Computed values

Formula & Symmetry & Case & Functional & Remark & Result & expt. \\
\hline
CoO & P4$_{2}$/mmc & on the lattice of CrO & r²SCAN & doubtful: the cells may be in different spin or electronic states, so their differences needn't come from the stated change & lowest Γ-point phonon frequency excluding acoustic modes (imaginary reported as negative) 160.4 cm-1 & - \\
CuPt$_{2}$Y$_{2}$ & Immm & - & PBEsol & - & mean atomic volume 19.6 Å³/atom & - \\
ZnAlON & Pca21 & - & r²SCAN & - & frequency of the highest polar LO mode 847 cm-1 & - \\
Zn$_{2}$InNi$_{2}$Ca & P$\bar{3}$m1 & - & PBEsol & - & lowest Γ-point phonon frequency excluding acoustic modes (imaginary reported as negative) 95.89 cm-1 & - \\
AuKSe & Cmcm & conduction-band electrons & r2SCAN+SOC & - & Seebeck coefficient (1e+18 cm⁻³ doping, 900 K) -634 uV/K; Seebeck coefficient (1e+19 cm⁻³ doping, 900 K) -437 uV/K; Seebeck coefficient (1e+20 cm⁻³ doping, 900 K) -250 uV/K; Seebeck coefficient (1e+21 cm⁻³ doping, 900 K) -132 uV/K & - \\
AuBiCl$_{6}$ & P$\bar{1}$ & (101) surface plane, outermost layer Cl, subsurface Cl and 4 Cl, from the bulk band edges & r2SCAN+rVV10 & - & surface electron affinity (EA) 6.28 eV & - \\
WBa$_{3}$O$_{6}$ & R$\bar{3}$ & - & r²SCAN & - & elastic tensor component C$_{15}$ 6.4 GPa & - \\
FeBaF$_{4}$ & Cmc2$_{1}$ & - & PBE+D3 & - & mean atomic volume 15.4 Å³/atom & volume = 15.33 Å³/atom (diffraction) \\
In$_{3}$RuY$_{3}$Si$_{2}$ & P$\bar{6}$2m & - & r²SCAN & - & reflectance dip wavelength 560 nm; reflectivity at the dip 45 % & - \\
Na2BaPbO4 & I-42m & - & r²SCAN & - & ε(0) 13.4 & - \\
3R-GaCuO$_{2}$ & - & - & revPBE+D3 & the highest polar mode's & transverse optical phonon frequency at the Γ point 609 cm-1 & - \\
CsNa5Se3 & Cmcm & - & r2SCAN+rVV10 & - & E_above_hull 38 meV atom⁻¹; cohesive energy per atom 2.86 eV atom⁻¹; D$_{calc}$ 3.26 g/cm3 & - \\